Calculated properties

[r2SCAN+rVV10] Cr₃Ta₄C₇ in R3: density of states within about 0.4 eV of the Fermi energy = 0.265 states/eV per atom, spin polarization around the Fermi energy = 12.22 %, maximum spin magnetic moment on a single atom = 2.337 Bohr magnetons
[r2SCAN] Co₂Si₃P in P-4m2: shear modulus G = 66 GPa, elastic modulus = 175 GPa
[r2SCAN + SOC] Ga₂Ba₃O₆ in I4/mmm, holes: (S²σ/τ)_max at T = 300 K = 8.5 ×10¹⁰ W/(m K² s), (S²σ/τ)_max at T = 600 K = 22 ×10¹⁰ W/(m K² s), (S²σ/τ)_max at T = 900 K = 39 ×10¹⁰ W/(m K² s)
[PBEsol] In₂Pt₂LaB in P4/mmm: softest optical mode frequency at q = 0 (negative if unstable) = -78.77 cm-1
[HSE06] AlNiSc₂ in Pmm2: incompressibility = 80 GPa
[r2SCAN] Zn₄RuMg in Immm: shear modulus G = 70.2 GPa, elastic modulus = 176 GPa, Poisson's ratio (μ) = 0.25, density ρ = 7.54 g/cm3, bulk modulus B = 118 GPa, universal anisotropic index = 0.17
[r2SCAN] RhY₂As₂ in P6₃/mmc: average interband ε₂ between 800 and 2500 nm = 22
[r2SCAN] MgRbBO₃ in P2₁3: Frohlich constant for electrons = 2.86, electron polaron stabilization energy = 156 meV, electron effective mass including polaronic renormalisation = 0.92 m_0, α_h = 12.3, mean longitudinal optical phonon energy = 53 meV
[r2SCAN] ZnMgO₂ in R-3m: shear modulus G = 92.3 GPa, elastic modulus = 236 GPa, Poisson's ratio (μ) = 0.28, density ρ = 5.31 g/cm3, bulk modulus B = 179 GPa, universal anisotropic index = 0.66
[r2SCAN] Ni₉Fe₂V in P-3m1: magnetization M = 0.88 μ_B/atom
[r2SCAN] Cr₂Si₂O₇ in C2/m, (110) surface: surface energy γ = 1.24 J/m2
[r2SCAN+rVV10] Ga2Te3 in I-42d: shear modulus G = 21 GPa, elastic modulus = 53 GPa
[r2SCAN shifted to the HSE06 gap] K₂PO₂N in Cmcm: energy at which direct absorption first reaches 1 per micrometre = 6.21 eV, computed offset of the absorption onset above the band gap = 1.67 eV, energy at which direct absorption first reaches 10 per micrometre = 6.74 eV, direct contribution to the absorption coefficient at 589 nm = 0.00 per μm, photovoltaic efficiency limit of a 0.5 μm film from direct optical transitions = 0.0 %
[r2SCAN+rVV10] C₁₆H₁₀ClN₃O₂Zn in P2₁/m: mean net atomic charge of Zn from Bader analysis = 1.26 e, mean net atomic charge of C from Bader analysis = 0.31 e, mean net atomic charge of O from Bader analysis = -1.26 e, mean net atomic charge of N from Bader analysis = -1.33 e, mean net atomic charge of H from Bader analysis = 0.11 e, mean net atomic charge of Cl from Bader analysis = -0.70 e
[r2SCAN + SOC] CaCrO3 in P-1: magneto-crystalline anisotropy energy density K_MCA = 0.15 MJ/m³, magneto-crystalline anisotropy energy E_MCA = 0.054 meV per magnetic atom, magnetocrystalline anisotropy field μ₀H_A = 0.93 T, magnetic hardness parameter = 1.08, theoretical maximum energy product = 32 kJ/m³, net spin magnetization = 0.40 T
[HSE06] Ta1.25V0.75O5 in C2/c, random alloy: computed band gap E_g = 3.20 eV
[r2SCAN] HfZr₄SiN₂ in P-6m2, lattice fixed to that of Ti₄HfSiN₂: C33 = 487.8 GPa, C44 = 119.0 GPa, Poisson's ratio ν_H in the Hill approximation = 0.343, longitudinal wave speed c_L in a polycrystal = 6.982 km s⁻¹, S-wave velocity of the polycrystalline material = 3.410 km s⁻¹, Debye temperature Θ_D from the average sound velocity = 478.9 K
[r2SCAN + SOC] PbBi₆O₂₀P₄ in P-1, electrons: (S²σ/τ)_max at T = 300 K = 7.0 ×10¹⁰ W/(m K² s), (S²σ/τ)_max at T = 600 K = 11 ×10¹⁰ W/(m K² s), (S²σ/τ)_max at T = 900 K = 11 ×10¹⁰ W/(m K² s)
[optB86b-vdW] HgTlCl₃ in Pnma: lattice constant a = 9.024 Å, lattice constant b = 4.314 Å, cell parameter along the c axis = 14.083 Å; vs observed: a = 9.16, b = 4.355, c = 14.04 Å (powder X-ray diffraction, on the paper's own axes)
[r2SCAN+U shifted to the HSE06 gap] CoAgAsO₄ in I-4: n_o(589 nm) = 1.83, refractive index along the c axis at 589 nm = 1.79
[r2SCAN + SOC] BiAuNaK in P2₁/m: band gap E_g including spin-orbit coupling (r2SCAN) = 0.51 eV
[r2SCAN+U] MoTmBa₂O₆ in I4/mmm (remark: 4f levels left out): hull distance = 0.0 meV/atom, density ρ = 7.24 g/cm3, total moment (4f moments not included) = 0.00 μB per formula unit
[r2SCAN+rVV10] RuP₂(101) on top of Sr₃As₄(110): ideal work of separation = 1.32 J/m2, shortest interatomic distance across the interface = 2.33 Å, interface dipole = 1.24 eV
[r2SCAN] ZnLa₈Si₂ in C2/m: incompressibility = 36 GPa